DFT results

Compound	Symmetry	Case	Functional	Remark	Result	experiment
MgNi₃B	Pm-3m	-	r²SCAN+rVV10	doubtful: the average over energy may be far from the value at the Fermi level itself, and can even change the other way	density of states within about 0.4 eV of the Fermi level 0.534 states/eV per atom	-
La6AlInC2	Fm-3m	-	N12-SX	-	density of states within about 0.4 eV of the Fermi level 0.476 states/eV per atom	-
Zr₂Co₃Al	P6₃/mmc	Pt_Co defect, with 16.7% platinum	DFT (r2SCAN)	doubtful: the average over energy may be far from the value at the Fermi level itself, and can even change the other way	density of states within about 0.4 eV of the Fermi level 0.844 states/eV per atom	-
Pt₂In₃	P-3m1	Al_Pt defect, 1 out of 12	DFT-PBEsol	-	density of states within about 0.4 eV of the Fermi level 0.258 states/eV per atom	-
Sc₆NbO₁₂	R-3	neutral Hᵢ defect, 38-atom host supercell	DFT (r2SCAN)	-	density of states within about 0.4 eV of the Fermi level 0.487 states/eV per atom	-
Ag₂Cu₂Al₇In	Fmm2	-	DFT (r2SCAN)	-	density of states within about 0.4 eV of the Fermi level 0.260 states/eV per atom; highest zone-centre vibration of the computed cell 312.0 cm⁻¹; energy of mixing from AgCuIn4 and AgCuAl4 in the P4/mmm structure 25.47 meV/atom	-
Mn₃Pt₁₂Ga	P4/mmm	Ir_Pt defect (site 3 of 5), with 8.33% iridium	BLYP	-	density of states within about 0.4 eV of the Fermi level 0.756 states/eV per atom; spin polarisation near the Fermi level 30.40 %; net spin moment of the cell 12.05 μB; largest spin moment on one atom 3.640 μB	-
UPd2Si2	Fmmm	-	DFT-PBEsol	-	density of states within about 0.4 eV of the Fermi level 1.487 states/eV per atom; largest spin moment on one atom 1.853 μB	UPd2Si2 (I4/mmm): ordered moment = 1.96 μB (powder, for U, 4.2 K, neutron diffraction)
AlTa₂W₈	C2/m	-	rev-vdW-DF2	-	density of states within about 0.4 eV of the Fermi level 0.599 states/eV per atom	-
MnFe5CoGe	P2/m	P2/m order with 29% unlike pairs	hybrid DFT (HSE06)	-	density of states within about 0.4 eV of the Fermi level 0.352 states/eV per atom; spin polarisation near the Fermi level -27.74 %; largest spin moment on one atom 3.212 μB	-
PdNiP	P-62m	-	TPSS	-	density of states within about 0.4 eV of the Fermi level 0.542 states/eV per atom	-
SrCdCu4O6	Pmm2	+1.2% biaxial strain in the (001) plane	AM05+U	-	density of states within about 0.4 eV of the Fermi level 0.295 states/eV per atom	-
Nb₄W₂Si₃Ge	Amm2	-	vdW-DF3-opt1	-	density of states within about 0.4 eV of the Fermi level 0.599 states/eV per atom; energy of mixing from Nb2WSi2 and Nb2WGe2 in the P4/mbm structure 0.331 meV/atom	-
MgSc₂Ru₄Al	P4/mmm	neutral V_Ru defect, 32-atom host supercell	MS1	-	density of states within about 0.4 eV of the Fermi level 0.930 states/eV per atom	-
NbPtGe	Pnma	-	r²SCAN+SOC	-	density of states within about 0.4 eV of the Fermi level 0.555 states/eV per atom	-
AgLaPt₂Al₂	P-3m1	-	r²SCAN+SOC	-	density of states within about 0.4 eV of the Fermi level 0.433 states/eV per atom	-